Computed values

triclinic B7O9F3 (P1, #1), non-spin-polarized
functional: r2SCAN+rVV10
volume: 11.6 Å³ per atom

tetragonal Na4PdF2 (I4/mmm, #139)
functional: r²SCAN
heat of formation: -1.63 eV atom⁻¹

trigonal InB2N2P (P3m1, #156)
functional: PET-OMat-S (machine-learned potential)
min. optical phonon freq. at Γ (imag. as negative): -48.64 1/cm

SbAsS3 (Pnn2)
functional: HSE
calculated VBM–CBM gap: 2.23 eV
measured: SbAsS3 (amorphous): optical gap = 1.93 eV (film, 298 K, indirect allowed Tauc fit, as-prepared, optical transmission)

alpha-Hf
functional: GGA-PBE
θ_D^el: 243.0 K
measured: Debye temperature = 252 K (compiled low-temperature limit)

rhombohedral MgPb (R-3m, #166)
functional: r²SCAN
net magnetization: 0.00 μB per atom

tetragonal TaHfC2 (P4/mmm, #123)
functional: DFT-LDA
elastic stiffness c13: 118.3 GPa
elastic stiffness c33: 721.3 GPa
elastic stiffness c44: 197.1 GPa
Voigt-Reuss-Hill Poisson ratio ν_VRH: 0.205
longitudinal sound velocity v_l (polycrystalline): 6.638 km s⁻¹
speed of sound (shear waves, polycrystal): 4.042 km s⁻¹

triclinic Ti3W2O11Cl2 (P-1, #2)
functional: r2SCAN+rVV10
calculated VBM–CBM gap: 1.41 eV

monoclinic IrBr3 (C2/m, #12), 2D slab, 2 monolayers
functional: HSE06@PBE
calculated E_g^dir: 2.920 eV

monoclinic Ba8Hf7TiO24 (C2/m, #12)
functional: r²SCAN
heat of formation: -3.62 eV atom⁻¹

trigonal Ba2NiVS6 (P-3m1, #164)
functional: GGA-PBEsol
heat of formation: -1.24 eV atom⁻¹

monoclinic InOCl2 (C2/m, #12)
functional: rev-vdW-DF2
crystal density: 3.01 g/cc